Calculated properties

Formula  Symmetry  System  measured  Functional  Remark  Result
W2RuCo3  R-3m  on the lattice of Nb2RuCo3  -  PBEsol+DMFT  -  Sommerfeld coefficient γ 32.238 mJ/(mol K²)
Hf3MoFe8  R3m  -  -  r²SCAN  -  distance to the convex hull 57 meV/atom; crystal binding energy relative to isolated atoms 5.31 eV/atom; N(E_F) 0.55 per eV per atom; band value of the electronic specific heat coefficient 15.6 mJ/(mol K²); ρ 10.57 g/cm3; energy of formation including the spin-orbit interaction -0.140 eV/atom
MnAl3  I4/mmm  -  MnAl3 (phase not stated): density = 3.896 g/cm³ (X-ray)  r²SCAN  -  distance to the convex hull 4 meV/atom; crystal binding energy relative to isolated atoms 3.72 eV/atom; N(E_F) 0.40 per eV per atom; band value of the electronic specific heat coefficient 3.72 mJ/(mol K²); ρ 3.92 g/cm3
ordered AlAs0.5Sb0.5  R3m  -  -  r²SCAN  -  entropy at 298.15 K 58.54 J/(mol K)
MgAg7  Fm-3m  -  -  r²SCAN  -  distance to the convex hull 14 meV/atom; crystal binding energy relative to isolated atoms 2.78 eV/atom; N(E_F) 0.30 per eV per atom; band value of the electronic specific heat coefficient 5.68 mJ/(mol K²); ρ 9.31 g/cm3
ThCr2Si2-type BaPd2As2  -  at 3 GPa  BaPd2As2 (I4/mmm): Sommerfeld coefficient = 6.1 mJ/(mol K²) (by heat capacity, on single crystals)  PBEsol+DMFT  -  Sommerfeld coefficient γ 4.920 mJ/(mol K²)
YPd2Al  P63/mmc  -  -  r²SCAN  -  distance to the convex hull 0.0 meV/atom; crystal binding energy relative to isolated atoms 4.94 eV/atom; N(E_F) 0.54 per eV per atom; band value of the electronic specific heat coefficient 5.04 mJ/(mol K²); ρ 7.29 g/cm3
LaAu4Ga3  P4/mmm  -  -  r²SCAN  -  distance to the convex hull 37 meV/atom; crystal binding energy relative to isolated atoms 3.78 eV/atom; N(E_F) 0.44 per eV per atom; band value of the electronic specific heat coefficient 8.40 mJ/(mol K²); ρ 11.72 g/cm3; energy of formation including the spin-orbit interaction -0.521 eV/atom
ammoniated mercury (Hg(NH2)Cl)  Pmma  -  -  r²SCAN+rVV10  -  constant-volume heat capacity at 50 K 31.0 J/(mol K); constant-volume heat capacity at 100 K 47.5 J/(mol K); constant-volume heat capacity at 200 K 62.5 J/(mol K); constant-volume heat capacity at 298 K 73.5 J/(mol K); constant-volume heat capacity at 600 K 92.5 J/(mol K); constant-volume heat capacity at 1000 K 104.0 J/(mol K)
Y8SnSb3Te4  R-3m  -  -  r²SCAN+rVV10  -  distance to the convex hull 2 meV/atom; crystal binding energy relative to isolated atoms 5.02 eV/atom; N(E_F) 0.35 per eV per atom; band value of the electronic specific heat coefficient 13.1 mJ/(mol K²); ρ 6.02 g/cm3; energy of formation including the spin-orbit interaction -1.476 eV/atom
bulk Pd8Sb3  -  -  -  r²SCAN  -  volume change vs. the unreacted elements -14.08 %; formation enthalpy -488.7 kJ/mol; E_hull (compound itself excluded from the hull) -7.7 kJ/mol; elastic modulus 98.000 GPa; volume modulus of elasticity 145.7 GPa; elastic shear modulus 35.3 GPa
Zr4Fe4Ge7  I4/mmm  -  -  r²SCAN  -  distance to the convex hull 0.0 meV/atom; crystal binding energy relative to isolated atoms 5.08 eV/atom; N(E_F) 0.45 per eV per atom; band value of the electronic specific heat coefficient 15.8 mJ/(mol K²); ρ 7.73 g/cm3
ZrPtIn  F-43m  -  -  PET-OMAD-S (machine-learned potential)  -  frequency of the lowest Γ-point optical mode (negative values denote imaginary frequencies) 141.3 cm-1; average linear CTE at 300 K 10.14 ppm/°C; Grüneisen parameter at 300 K 2.039; heat capacity at 300 K under constant pressure 73.80 J/(mol K); entropy at 298.15 K 120.75 J/(mol K)
gold(I) cyanide (AuCN)  P6mm  -  -  r²SCAN+rVV10  -  phonon entropy S_ph(50 K) 16.5 J/(mol K); phonon entropy S_ph(100 K) 34.2 J/(mol K); phonon entropy S_ph(200 K) 62.1 J/(mol K); phonon entropy S_ph(298 K) 82.8 J/(mol K); phonon entropy S_ph(600 K) 125.4 J/(mol K); phonon entropy S_ph(1000 K) 159.3 J/(mol K)
non-crystalline Al3W  -  -  -  r²SCAN  a learned potential made the glass; some cells are partly ordered  vibrational entropy (300 K) 3.27 k_B per atom; zero-point energy (ZPE) 43.5 meV/atom
LaRu2Ge2  I4/mmm  -  -  r²SCAN  -  distance to the convex hull 0.0 meV/atom; crystal binding energy relative to isolated atoms 5.59 eV/atom; N(E_F) 0.38 per eV per atom; band value of the electronic specific heat coefficient 4.50 mJ/(mol K²); ρ 8.58 g/cm3
Hf2NbC3  P-3m1  -0.8% uniaxial strain along [0001]  -  PBEsol+DMFT  -  Sommerfeld coefficient γ 3.936 mJ/(mol K²)
MnFeTi2O6  P1  -  -  r²SCAN+U  -  phonon entropy S_ph(50 K) 7 J/(mol K); phonon entropy S_ph(100 K) 35 J/(mol K); phonon entropy S_ph(200 K) 110 J/(mol K); phonon entropy S_ph(298 K) 179 J/(mol K); phonon entropy S_ph(600 K) 329 J/(mol K); phonon entropy S_ph(1000 K) 450 J/(mol K)
Sc2Rh2O7  Fd-3m  -  -  r²SCAN  -  distance to the convex hull 71 meV/atom; crystal binding energy relative to isolated atoms 5.73 eV/atom; N(E_F) 0.25 per eV per atom; band value of the electronic specific heat coefficient 6.6 mJ/(mol K²); ρ 5.75 g/cm3
Co5RhO8  R-3m  -  -  r²SCAN+U  -  constant-volume heat capacity at 50 K 18 J/(mol K); constant-volume heat capacity at 100 K 70 J/(mol K); constant-volume heat capacity at 200 K 176 J/(mol K); constant-volume heat capacity at 298 K 245 J/(mol K); constant-volume heat capacity at 600 K 316 J/(mol K); constant-volume heat capacity at 1000 K 337 J/(mol K)
Y2Mo2O7 pyrochlore  -  -1% biaxial strain in the (001) plane  -  PBEsol+DMFT  -  Sommerfeld coefficient γ 126.9 mJ/(mol K²)
Fe4IrAl5(110)  P4/mmm  4.1 Å film  -  PBEsol+DMFT  -  Sommerfeld coefficient γ 191.1 mJ/(mol K²)
Nb2Co7(001)  C2/m  5.8 Å film  -  PBEsol+DMFT  -  Sommerfeld coefficient γ 114.48 mJ/(mol K²)
amorphous B30Y26Zr24Si20 oxide  -  -  -  r²SCAN+rVV10  a learned potential made the glass  vibrational entropy (300 K) 2.01 k_B per atom; zero-point energy (ZPE) 90.7 meV/atom
HfZr2Ti3Sn3  Amm2  -  -  PBEsol+DMFT  -  Sommerfeld coefficient γ 14.931 mJ/(mol K²)
ZrMnCoSi2  I-4m2  -  -  r²SCAN  -  distance to the convex hull 41 meV/atom; crystal binding energy relative to isolated atoms 5.24 eV/atom; N(E_F) 0.34 per eV per atom; band value of the electronic specific heat coefficient 4.00 mJ/(mol K²); ρ 6.04 g/cm3
magnesium chromate (MgCrO4)  C2/m  -  -  r²SCAN  -  phonon entropy S_ph(50 K) 7.8 J/(mol K); phonon entropy S_ph(100 K) 27.6 J/(mol K); phonon entropy S_ph(200 K) 72.0 J/(mol K); phonon entropy S_ph(298 K) 109.8 J/(mol K); phonon entropy S_ph(600 K) 194.4 J/(mol K); phonon entropy S_ph(1000 K) 265.8 J/(mol K)
UTc2Cu  P4/mmm  -  -  r²SCAN  -  distance to the convex hull 9 meV/atom; crystal binding energy relative to isolated atoms 5.56 eV/atom; N(E_F) 0.79 per eV per atom; band value of the electronic specific heat coefficient 7.44 mJ/(mol K²); ρ 13.41 g/cm3; energy of formation including the spin-orbit interaction -0.130 eV/atom
MoNiAs  P-62m  -  -  r²SCAN  -  distance to the convex hull 47 meV/atom; crystal binding energy relative to isolated atoms 4.59 eV/atom; N(E_F) 0.82 per eV per atom; band value of the electronic specific heat coefficient 5.82 mJ/(mol K²); ρ 9.51 g/cm3
FeGaGe  F-43m  -  -  PBEsol+DMFT  -  Sommerfeld coefficient γ 8.736 mJ/(mol K²)
AgGa2  P4/mmm  -  -  r²SCAN  -  distance to the convex hull 54 meV/atom; crystal binding energy relative to isolated atoms 2.80 eV/atom; N(E_F) 0.31 per eV per atom; band value of the electronic specific heat coefficient 2.16 mJ/(mol K²); ρ 7.63 g/cm3
CeOs2Si2  I4/mmm  -  -  r²SCAN  -  distance to the convex hull 0.0 meV/atom; crystal binding energy relative to isolated atoms 6.69 eV/atom; N(E_F) 0.82 per eV per atom; band value of the electronic specific heat coefficient 9.70 mJ/(mol K²); ρ 11.11 g/cm3; energy of formation including the spin-orbit interaction -0.763 eV/atom